DFT results

When 2H-CuInO2 (space group P63/mmc) is calculated with DFT (r2SCAN), the bulk modulus B_0 is 140 GPa. When V2Al (space group #69) is calculated with DFT (r2SCAN), the bulk modulus B_0 is 120 GPa. We ran DFT (r2SCAN) on CaMgMn2O4 (space group Cmmm) and found that its bulk modulus B_0 is 150 GPa. We ran PET-OMAD-S (machine-learned potential) on MoRh (space group #123) and found that its bulk modulus B_0 is 264 GPa. When ThHf4N6 (space group Cmcm) is calculated with DFT (r2SCAN), the bulk modulus B_0 is 238 GPa. We ran DFT (r2SCAN) on Ca2WO5 (space group #5) and found that its bulk modulus B_0 is 87 GPa. When Na4SnO3 (space group #9) is calculated with DFT (r2SCAN), the bulk modulus B_0 is 40 GPa. When PtPdAgMg (space group #47) is calculated with hybrid DFT (HSE06), the bulk modulus B_0 is 132 GPa. We ran DFT (r2SCAN) on Zr2Rh5Sn (space group #55) and found that its bulk modulus B_0 is 206 GPa. When TlGaO3 (space group #148) is calculated with DFT (r2SCAN), the bulk modulus B_0 is 171 GPa. When C4HN5 (space group #14) is calculated with r²SCAN+rVV10, the bulk modulus B_0 is 17 GPa. We ran DFT (r2SCAN) on Ba6ZrO8 (space group #225) and found that its bulk modulus B_0 is 80 GPa. We ran DFT (r2SCAN) on La2HfN2S2 (space group #139) and found that its bulk modulus B_0 is 119 GPa. When La2Ir2Cu (space group Immm) is calculated with DFT (r2SCAN), the bulk modulus B_0 is 112 GPa. We ran DFT-LDA on Y2Se3 (space group #12) and found that its bulk modulus B_0 is 48 GPa. When rock-salt BaO (space group #225) is calculated with AFQMC, the bulk modulus B_0 is 80 GPa. As measured, it has a bulk modulus of 75.4 GPa.